- monoclinic C6H5N3OS [#4], at 4 gigapascals: PET-MAD-S 1.6+D3(BJ) (machine-learned potential) volume 8.6 Å^3/atom [measured: C6H5N3OS (P21) at ambient pressure: volume = 10.86 Å³/atom (diffraction)]
- HoCuPb [P63mc]: DFT-HSE06 intrinsic Seebeck coefficient at 300 K with DOS scattering 7 μV K⁻¹, intrinsic Seebeck coefficient at 600 K with DOS scattering 18 μV K⁻¹, intrinsic Seebeck coefficient at 900 K with DOS scattering 25 μV K⁻¹
- tetragonal WNi12Al3 [#123]: DFT-r2SCAN average volume of tungsten atoms by Bader partitioning 13.0 Å^3, average volume of nickel atoms by Bader partitioning 12.4 Å^3, average volume of aluminum atoms by Bader partitioning 5.2 Å^3
- orthorhombic TaNi5 [#65]: HISS lowest q = 0 optical phonon frequency ν_opt (minus sign if imaginary) 141.9 cm^-1